{"compound": "RbPSe6", "space_group": "Pca21", "expt.": "a = 11.776, b = 6.858, c = 11.46 Å (293 K, diffraction, on the paper's own axes)", "method": "PBE0", "lattice constant a [Å]": 12.184, "lattice constant b [Å]": 7.082, "lattice constant c [Å]": 11.771}
{"compound": "Ca2AgIn", "space_group": "Pmma", "method": "r2SCAN", "resistivity times mean free path along worst axis [×10⁻¹⁶ Ω m²]": 15.2}
{"compound": "InGaPSb", "space_group": "P3m1", "system": "+6.75% [0001]/[1-100] shear strain", "method": "HISS", "computed band gap [eV]": 0.90}
{"compound": "CsNaV2O6", "space_group": "C2/c", "method": "r2SCAN", "electron density of states mass [m_e]": 5.6, "effective density of conduction states at 300 K [per cm³]": 3.3e+20, "distance to the next conduction band [eV]": 0.01, "hole mass [m_e]": 14, "hole density of states mass [m_e]": 13, "effective density of valence states at 300 K [per cm³]": 1.2e+21}
{"compound": "Ba5Ag2Zn", "space_group": "I4/mcm", "method": "r2SCAN", "shear modulus [GPa]": 6.2, "Young's modulus [GPa]": 16.7, "Poisson ratio": 0.34, "density [g/cm³]": 4.83, "hydrostatic bulk modulus [GPa]": 17.2, "universal anisotropy index": 0.10}
{"compound": "PtSi3P2", "space_group": "P1", "method": "HSE06+SOC", "undoped Seebeck coefficient (best conducting, 600 K) [μV/K]": -571, "undoped Seebeck coefficient (best conducting, 900 K) [μV/K]": -416}
{"compound": "SrOs2O6", "space_group": "P63/mcm", "method": "PBEsol", "lowest optical phonon at the zone centre (negative if imaginary) [cm⁻¹]": 44.63}
{"compound": "TaTi3C2N2", "space_group": "P3m1", "method": "PBEsol", "formation energy [eV per atom]": -0.99}
{"compound": "2-MnP4", "space_group": "P-1", "system": "r²SCAN-relaxed geometry", "expt.": "MnP4 (monoclinic 8-layer (8L), C2/c): band gap 0.28 eV (single crystal, thermal gap, twice the resistivity activation energy, resistivity vs temperature)", "method": "DD-r2SCANH", "computed least direct gap [eV]": 1.13}
{"compound": "Na2W4O13", "space_group": "P-1", "method": "r2SCAN", "nearest neighbours (W–O) [Å]": 1.74, "nearest neighbours (Na–O) [Å]": 2.35}
{"compound": "Sr3Sb2O8", "space_group": "R-3m", "system": "(0001) biaxial strain, ε = -1%", "method": "G0W0+BSE", "binding energy of the lowest direct exciton [eV]": 0.870, "refractive index at 589 nm with excitons": 1.862}
{"compound": "ZnIn2SeS3", "space_group": "P1", "method": "r2SCAN+rVV10", "shear modulus [GPa]": 20.8, "Young's modulus [GPa]": 53.4, "Poisson ratio": 0.28, "density [g/cm³]": 4.56, "hydrostatic bulk modulus [GPa]": 40.8, "universal anisotropy index": 1.5}